With r²SCAN, we obtain for yttrium manganese indium sulfide (Y3MnInS7) (space group P63) a shear modulus of 33.3 GPa, a Young's modulus of 83.4 GPa, a Poisson ratio of 0.25, a density of 4.22 g/cm³, a hydrostatic bulk modulus of 55.9 GPa and a universal anisotropy index of 0.01.
Calculations on the W-Ni-Co-Cu compound WNiCoCu (space group F-43m) with GGA-PBEsol yield a volume of 11.8 Å³ per atom.
Calculations on Mg6GeO8 (space group Fm-3m) with evGW0@r²SCAN yield a computed band gap of 7.44 eV.
Calculations on rock-salt ScN with r²SCAN yield a gap slope with pressure of -8.5 meV/GPa, a computed gap slope with log volume of 1.81 eV, a computed least direct gap slope with log volume of 1.86 eV and a hydrostatic bulk modulus of 213 GPa. Measurements on it find a bulk modulus of 221 GPa (powder, synchrotron XRD in a diamond anvil cell to 53.9 GPa).
With r²SCAN, we obtain for Pd2Au5Zn5 (space group C2/m) a mean Bader basin volume (Pd) of 16.6 Å³, a mean Bader basin volume (Au) of 20.1 Å³ and a mean Bader basin volume (Zn) of 11.6 Å³.
Calculations on Y2Cu3AgAl4 (space group P-4m2) with r²SCAN yield an absorption of a small sphere in water (400 to 700 nm) of 25 μm²/μm³ and an absorption of a small sphere in water (700 to 1350 nm) of 4.7 μm²/μm³.
Calculations on electrons in BaZrF6 (space group P21/c) with r²SCAN + spin-orbit coupling (remark: The electrons are so heavy that they may hop rather than move in bands, which the calculation assumes) yield a highest power factor over relaxation time (300 K) of 5.0 ×10¹⁰ W/(m K² s), a highest power factor over relaxation time (600 K) of 5.5 ×10¹⁰ W/(m K² s) and a highest power factor over relaxation time (900 K) of 5.0 ×10¹⁰ W/(m K² s).
Calculations on radium cobalt fluoride (RaCoF4) (space group P21) with HSE yield a computed least direct gap of 5.13 eV and a computed band gap with spin-orbit coupling of 5.12 eV.